DFT results

With r²SCAN, we obtain for monoclinic Cu2SbTe (space group P21/c, monoclinic) a net moment of 0.00 μB/atom. Calculations on rhombohedral Mg3S2 (space group R32, rhombohedral) with LDA yield a volume of 20.7 Å³/atom. With r2SCAN+U, we obtain for rhombohedral SrCa3MnO5 (space group R3m, rhombohedral) an energy of formation of -2.94 eV/atom. With PBEsol, we obtain for cubic rubidium sulfide (-1.6% biaxial strain parallel to (001)) a volume of 36.5 Å³/atom. As measured, unstrained Rb2S (Fm-3m) has a volume of 37.31 Å³/atom (diffraction). Calculations on monoclinic CsBi2CdO6 (space group P2, monoclinic) (spin-unpolarized) with r2SCAN+rVV10 yield a density of 6.09 g/cm³ and a cohesive energy of 3.63 eV/atom. With PBEsol, we obtain for alpha-magnesium hydride a volume of 10.0 Å³/atom. When it is measured, the volume is 10.27 Å³/atom (diffraction). Calculations on rhombohedral ordered Mg0.5Cd0.5S (space group R3m, rhombohedral) with PBEsol yield a theoretical smallest direct gap of 1.832 eV. Calculations on anatase TiO2 (space group I41/amd) (-1% biaxial strain in the (001) plane) with PBE yield a mean electron mass of 0.62 m_e. Measurements on unstrained TiO2 (anatase, I41/amd) find an electron mass of 1 m_e (single crystal). With r²SCAN, we obtain for orthorhombic Pt3SeSBr2 (space group Imm2, orthorhombic) a net moment of 0.00 μB/atom. Calculations on Rh5In6 (space group P4/mmm) with PBE yield a bulk modulus of 131 GPa. With LDA, we obtain for tetragonal ordered Al0.5Ga0.5P (space group P-4m2, tetragonal) an energy of formation of -0.50 eV/atom. Calculations on hexagonal CoBe3 (space group P63/mmc, hexagonal) with r²SCAN yield a density of 4.37 g/cm³, an energy above competing phases of 39 meV/atom, a cohesive energy of 4.22 eV/atom and a states at Fermi level of 0.41 per eV per atom. With optB86b-vdW, we obtain for NaNbMoO6 (space group Cm) an energy of formation of -2.39 eV/atom. With PBE, we obtain for tetragonal Li2MgTiO4 (space group P4/nmm, tetragonal) a net moment of 0.00 μB/atom. With LDA, we obtain for trigonal Hg2ZnTe3 (space group P3m1, trigonal) an energy of formation of -0.22 eV/atom. With r2SCAN+rVV10, we obtain for orthorhombic LiBi (space group Pnma, orthorhombic) an energy of formation of -0.36 eV/atom. With r2SCAN+rVV10, we obtain for trigonal K2MgSnI6 (space group P312, trigonal) a static permittivity of 9.1. With r2SCAN+rVV10, we obtain for cubic aluminum phosphide a density of 2.35 g/cm³, an energy above competing phases of -561 meV/atom and a cohesive energy of 4.37 eV/atom. Experiment gives it a density of 2.4 g/cm³ (cubic, 300 K) and a cohesive energy of 4.26 eV per atom. With r2SCAN+rVV10, we obtain for tetragonal LuAgTe2 (space group P-421m, tetragonal) a density of 7.96 g/cm³, an energy above competing phases of 5 meV/atom and a cohesive energy of 4.19 eV/atom. Experimentally, LuAgTe2 (trigonal, CuScS2 type, P3m1) has a density of 8.06 g/cm³ (X-ray). With r²SCAN, we obtain for orthorhombic NbNS (space group Pmmn, orthorhombic) a holes' distance to the next band at their edge of 0.37 eV, an electrons' least distance to the next band, among the states near their edge of 0.17 eV, a holes' least distance to the next band, among the states near their edge of 0.28 eV, a distance from the electrons' edge to the other spin's of 0.00 eV, a distance from the holes' edge to the other spin's of 0.00 eV and a mean mass of the heavier carrier of 0.46 mₑ. With RPBE, we obtain for Cu2O (space group Pn-3m) (+1% biaxial strain in the (001) plane) a theoretical smallest direct gap of 0.542 eV. In experiments on unstrained Cu2O (cuprite, Pn-3m), the band gap is 2.2 eV. With r2SCAN with spin-orbit coupling, we obtain for orthorhombic CsLu5Se8 (space group Immm, orthorhombic) a split-off energy of the valence edge in r2SCAN of 0.429 eV, a spin splitting at the valence edge in r2SCAN of 0.000 meV, a Rashba coefficient of the valence edge in r2SCAN of 0.00 eV Å, a spin splitting at the conduction edge in r2SCAN of 0.000 meV and a Rashba coefficient of the conduction edge in r2SCAN of 0.00 eV Å. Calculations on InGa2Se3 (space group Cmcm) with r2SCAN+rVV10 with independent particles and HSE06's gap, at long wavelengths yield a long-wave birefringence by independent particles of 0.008 and a long-wave refractive index by independent particles of 2.70. With PET-OMat-S (machine-learned potential), we obtain for trigonal VMoC (space group P3m1, trigonal) a shear modulus (Hill average) of 115.7 GPa, a Young's modulus (Hill average) of 298.1 GPa, an elastic constant C11 of 449.4 GPa, an elastic constant C12 of 124.4 GPa, an elastic constant C13 of 145.0 GPa and an elastic constant C33 of 386.9 GPa.